Simulation summary

hexagonal gadolinium indate (GdInO3) in P63cm, (11-20) face, terminated by O over 2 O, 3 In, 2 O, O and Gd6O6; DFT-r2SCAN; outer atoms move out from slab middle (O) -0.05 Å
tetragonal Sc3AuZn2 in P4/mmm; DFT-r2SCAN; energy of formation -0.6 eV per atom
hexagonal Al5C3N in P63mc; DFT-HSE06; calculated band gap 1.6 eV [lab value: Al5C3N (alloy, P63/mmc): band gap = 2.2 eV]
K20NaGe5O4 in F-43m; DFT-r2SCAN; net moment 0.0 μB per atom
Heusler LiNi2Ge, Co atom occupying a Ni lattice site, sublattice concentration 1/16; DFT-r2SCAN; lattice constant a 5.612 Å; mean distance from the doped site to its 8 nearest neighbours 2.422 Å; change in volume per atom -0.262 %
C4H4GaI3N2 in P-1; rVV10 (remark: doubtful); mean electron mass 5.11 electron masses
tetragonal Hf3Zr2Si4 in P41212; DFT-r2SCAN; bulk modulus 149 GPa
amorphous As28S51Se21; r2SCAN+rVV10 (remark: a learned potential made the glass; this method failed its lab check; its conductivities tend to be low); Allen-Feldman thermal conductivity at 300 K 0.149 W/(m K); thermal diffusivity at 300 K 0.109 mm²/s
monoclinic ordered BeGeAs1.5P0.5 in C2; GW (G₀W₀@r2SCAN); calculated least direct gap 1.89 eV; quasiparticle weight at valence top 0.78; quasiparticle weight at conduction bottom 0.80; calculated band gap with spin-orbit coupling 1.45 eV; calculated least direct gap with spin-orbit coupling 1.83 eV
monoclinic LaGaOSeS in P21/m; DFT-PBEsol; mean electronic relative permittivity 7.846; long-wavelength refractive index (mean over directions) 2.801
m-hafnium(IV) oxide, complex formed by a Sn atom occupying a Hf lattice site and an O-site vacancy; DFT-HSE06; binding energy (positive if they attract) (Fermi level at the host's own trapped hole's level) 0.32 eV; binding energy (positive if they attract) (Fermi level at mid-gap) 0.38 eV; binding energy (positive if they attract) (Fermi level at the conduction band's bottom) 0.92 eV; binding energy (positive if they attract) (between neutral defects) 1.99 eV
monoclinic Cs2B2S7 in C2/c; r2SCAN with spin–orbit coupling; valence spin splitting 0.00 meV; valence spin splitting coefficient α 0.00 eV Å; conduction spin splitting 0.00 meV; conduction spin splitting coefficient α 0.00 eV Å
tetragonal Ti5RhPd4 in P4/mmm; DFT-r2SCAN (remark: metallic, and in good metals electrons carry most of the heat); bulk over shear modulus 2.81; longitudinal sound speed 5.50 km/s; transverse sound speed 2.70 km/s; mean sound speed 3.03 km/s; Debye temperature 364 K; minimum lattice thermal conductivity 0.98 W/(m K)
orthorhombic Cu2CdSiSe2Te2 in Fmm2; DFT-HSE06; calculated band gap 1.2 eV
HfZrTiNi3PdAs4 in Pm, holes; HSE06 with spin–orbit coupling; Seebeck coefficient at 600 K (doping 1e+18 per cm³) -9 μV/K; Seebeck coefficient at 600 K (doping 1e+19 per cm³) -8 μV/K; Seebeck coefficient at 600 K (doping 1e+20 per cm³) 3 μV/K; Seebeck coefficient at 600 K (doping 1e+21 per cm³) 38 μV/K
film of BaSe(100) on CuGaSe2(110); r2SCAN+rVV10 with HSE06 band edges; valence offset (film less substrate) -0.867 eV; conduction offset (film less substrate) 0.437 eV
Cr3RuRh4 in I4/mmm; DFT-r2SCAN; states at the Fermi level per eV per atom of its element (Cr 3d) 0.71; states at the Fermi level per eV per atom of its element (Ru 4d) 0.65; states at the Fermi level per eV per atom of its element (Rh 4d) 0.56
triclinic BiFeVO5 in P-1; r2SCAN+U; gap slope with pressure -42.8 meV/GPa; calculated gap slope with log volume 2.36 eV; calculated least direct gap slope with log volume 1.65 eV; log moment slope with log volume 0.02; hydrostatic bulk modulus 55.2 GPa
ScRhAuZn in I-4m2; DFT-r2SCAN; field gradient Vzz (Zn) -1.83 ×10²¹ V/m²; field gradient's asymmetry (Zn) 0.00; quadrupole coupling size (Zn) 5.40 MHz; highest NQR line (Zn) 1.62 MHz
trigonal SrRhOsO6 in P312; DFT-r2SCAN; Neel temperature 34 K; mean field temperature 48 K; Curie Weiss temperature -4.5 K; magnon bandwidth 29 meV; fastest magnon speed 11 km/s; slowest magnon speed 7.1 km/s
hexagonal Ba3ZnRu2O9 in P63/mmc; DFT-r2SCAN; bulk modulus 121 GPa
tetragonal MgTiZn6 in P4/mmm; PBEsol+SOC; density of states within about 0.2 eV of the Fermi level 0.612 states/eV per atom
Ta3Nb4Au2 in C2/m; DFT-r2SCAN; interband ε2 (0.5 eV) 137; interband ε2 (0.75 eV) 85; interband ε2 (1 eV) 54; interband ε2 (1.25 eV) 38; interband ε2 (1.5 eV) 31; interband ε2 (2 eV) 24
tetragonal La2CoN2 in I4/mmm; DFT-r2SCAN; volume 17 Å³ per atom